formula & space group & case & experiment & method & result \\
\hline
monoclinic Ba2(CN2)Cl2 & C2/m & at a temperature of 300 K & - & r2SCAN+rVV10 & phonon thermal conductivity parallel to c 3.0 W/m-K \\
monoclinic PdSe2 & P2_1/c & at a temperature of 300 K & PdSe2 (Pbca): thermal conductivity 25.35 W/(m K) (nanostructure, 7.2 nm, in the basal plane, 295 K, micro-Raman thermometry), thermal conductivity 9.4 W/(m K) (nanostructure, 9.6 nm, in the basal plane, 295 K, suspended thermal bridge) & r2SCAN+rVV10 & a-axis lattice thermal conductivity 4.2 W/m-K; b-axis lattice thermal conductivity 12 W/m-K; phonon thermal conductivity parallel to c 19 W/m-K \\